Simulation summary

Calculations on La2PdCuGe2 [P-6m2] (lattice fixed to that of La2NiCuGe2) with r²SCAN yield a computed bandgap of 0.0 eV.
Calculations on C10H26Cl2N6NiO8 [P-1] with HSE06 yield a computed bandgap of 4.5 eV.
Calculations on MoGe [Pm-3m] (lattice fixed to that of MoSi) with PBEsol yield a computed bandgap of 0.0 eV.
With mBJ, we obtain for RbKH2S2O6 [P1] a computed bandgap of 7.2 eV.
Calculations on Li2RhGa [F-43m] with optB88-vdW yield a computed bandgap of 0.0 eV.
Calculations on α-oxygen (O) (at 4.5 gigapascals) with r2SCAN+SOC yield a computed bandgap of 2.1 eV.
With HSE06, we obtain for Cs2CoRhS4 [Fddd] a computed bandgap of 0.9 eV.
With HSE06, we obtain for In5Se5Br [Pmn21] a computed bandgap of 1.2 eV.
With r2SCANh, we obtain for CaHg7Zn8S16 [P1] a computed bandgap of 1.6 eV.
Calculations on ordered Ba0.5Sr0.5PtO3 [Amm2] (lattice fixed to that of BaCaPt2O6) with HSE06 yield a computed bandgap of 2.5 eV.
Calculations on TiS2 [R3m] with LDA (VWN) yield a computed bandgap of 0.0 eV. Experimentally, TiS2 (P-3m1) has a band gap of 0.3 eV (give or take 0.1, an indirect gap, at an unstated temperature, by angle-resolved photoemission, on a nearly stoichiometric sample).
With rev-vdW-DF2+U+SOC, we obtain for a two-dimensional structure of AmOCl a computed bandgap of 2.0 eV.